First-principles data

crystal, space group, experiment, functional, remark, E_f [eV/atom]
MoLi2O4, Pmn2_1, "MoLi2O4 (R-3): formation enthalpy -1520 kJ/mol (298.15 K, National Bureau of Standards evaluation of thermochemical measurements)", PBE, -, -2.17
BiBa4NTe, I4mm, -, r2SCAN+rVV10, -, -1.33
zinc-blende CdSe, F-43m, "CdSe (hexagonal, P63mc): formation enthalpy -144.8 kJ/mol (298 K)", r2SCAN, doubtful: it includes the strain energy of another functional's geometry, -0.75
Ag2AsOF5, Imm2, -, r2SCAN+rVV10, -, -1.62
VZrAs, I4/mmm, -, PBEsol, -, -0.92
Nb2K2O5S, P4mm, -, r2SCAN+rVV10, -, -2.51
InF3, R-3c, "formation enthalpy -1189.9 kJ/mol, or -3.0831 eV/atom (298 K)", PBE, -, -2.49
Se, C2/m, "Se (amorphous): formation enthalpy 1.2 kcal/mol (298 K, glassy)", r2SCAN+D3, -, 0.09
Heusler ScCu2In, Fm-3m, -, PBE, -, -0.32
Mg2Zn2Ta2O9, P3c1, -, r2SCAN+rVV10, -, -2.75
BeRh2Ti, Fm-3m, -, r2SCAN, -, -0.87
RhZr, Cmcm, -, r2SCAN, -, -0.85
CrSe, P4_2/mmc, -, r2SCAN+rVV10, -, -0.54
IrPS, Pmn2_1, -, r2SCAN, -, -0.84
Tl3IrF6, P-3m1, -, r2SCAN, -, -1.80
Co8Mn2YLu, P6/mmm, -, r2SCAN, -, -0.12
MoRbO3Cl, Cm, -, r2SCAN, -, -2.08
Mg2CdZnO4, R-3m, -, PBEsol, -, -1.97
NiWSi, P3m1, -, r2SCAN, -, -0.05
AgAuS, C2/m, -, r2SCAN, -, -0.14
BeS, P63mc, "BeS (zincblende, F-43m): formation enthalpy -56 kcal/mol (298.15 K, solution calorimetry)", r2SCAN+rVV10, -, -1.23
B2AsN, I-42d, -, r2SCAN, -, -0.15
Sm2O2Se, P-3m1, -, r2SCAN, -, -3.37
AlAgGeTe4, I-4, -, HSEsol, -, -0.29